Measurements on LiFeO2 (alloy, Fm-3m) find a formation enthalpy of -750.7 kJ/mol (solution calorimetry). According to DFT (r2SCAN), layered LiFeO2 [R-3m] has an enthalpy of formation of -1.87 eV atom⁻¹. According to DFT (r2SCAN), double perovskite Sr2CuIrO6 has an enthalpy of formation of -1.81 eV atom⁻¹. According to r2SCAN+rVV10, CsBi2ClF6 [Amm2] has an enthalpy of formation of -2.56 eV atom⁻¹. According to DFT (r2SCAN), Sr2Lu6O11 [P1] has an enthalpy of formation of -3.65 eV atom⁻¹. At the DFT (r2SCAN) level, Sr4Cu4Cd [P-3m1] shows an enthalpy of formation of -0.08 eV atom⁻¹. At the DFT (LDA) level, NbCoSn [F-43m] shows an enthalpy of formation of -0.41 eV atom⁻¹. At the DFT (PBEsol) level, antifluorite Rb2Te [Fm-3m] shows an enthalpy of formation of -0.99 eV atom⁻¹. At the DFT (r2SCAN) level, K2NiP2 [Cmcm] shows an enthalpy of formation of -0.35 eV atom⁻¹. At the PET-MAD-S 1.6 (machine-learned potential) level, AgZnP [F-43m] shows an enthalpy of formation of -0.01 eV atom⁻¹. At the DFT (PBEsol) level, Co3PtH [Pm-3m] shows an enthalpy of formation of -0.06 eV atom⁻¹. At the r2SCAN+U level, CrWO3 [R32] shows an enthalpy of formation of -1.96 eV atom⁻¹. According to DFT (PBE), Sc3BTe [Pm-3m] has an enthalpy of formation of -0.58 eV atom⁻¹. At the r2SCAN+rVV10 level, SrHg2 [P6/mmm] shows an enthalpy of formation of -0.57 eV atom⁻¹. According to r2SCAN+rVV10, KNa3Th2P4 [P-3m1] has an enthalpy of formation of -0.98 eV atom⁻¹. According to DFT (r2SCAN), Lu10MgMn12C18 [I-43m] has an enthalpy of formation of -0.36 eV atom⁻¹. At the r2SCAN+rVV10 level, Na3BAs2 [R-3c] shows an enthalpy of formation of -0.39 eV atom⁻¹. According to r2SCAN+rVV10, PbSnOF2 [C2/m] has an enthalpy of formation of -2.04 eV atom⁻¹. At the PET-MAD-S 1.6 (machine-learned potential) level, Sr2PBr [R-3m] shows an enthalpy of formation of -1.89 eV atom⁻¹. At the DFT (r2SCAN) level, KMgCl3 [P4/mbm] shows an enthalpy of formation of -2.21 eV atom⁻¹. According to r2SCAN+rVV10, K2FeIO6 [Fm-3m] has an enthalpy of formation of -1.28 eV atom⁻¹. At the r2SCAN+rVV10 level, Ge2(SH)2S3 [P-1] shows an enthalpy of formation of -0.32 eV atom⁻¹. According to DFT (r2SCAN), Zr13Rh7 [P3m1] has an enthalpy of formation of -0.58 eV atom⁻¹. At the r2SCAN+rVV10 level, NaInI4 [P2/c] shows an enthalpy of formation of -0.84 eV atom⁻¹. According to DFT (r2SCAN), La2YAl [P4/mmm] has an enthalpy of formation of -0.20 eV atom⁻¹. At the DFT (PBE) level, PrRu2Be3 [P6/mmm] shows an enthalpy of formation of -0.13 eV atom⁻¹. According to r2SCANh, BaThO3 [Imma] has an enthalpy of formation of -3.64 eV atom⁻¹. At the rev-vdW-DF2 level, SeS2 [P-3m1] shows an enthalpy of formation of 0.21 eV atom⁻¹. According to DFT (r2SCAN), RbTlTa2O6 [Imma] has an enthalpy of formation of -2.66 eV atom⁻¹. According to DFT (r2SCAN), antiperovskite Mg3AsN [Pm-3m] has an enthalpy of formation of -0.89 eV atom⁻¹. According to DFT (r2SCAN), CaBeO2 [I-42d] has an enthalpy of formation of -2.91 eV atom⁻¹. At the SCAN level, In2AlNAs2 [I-4m2] (remark: doubtful: it includes the strain energy of another functional's geometry) shows an enthalpy of formation of -0.20 eV atom⁻¹. At the r2SCAN+rVV10 level, Ga4P4Se3S13 [P1] shows an enthalpy of formation of -0.49 eV atom⁻¹.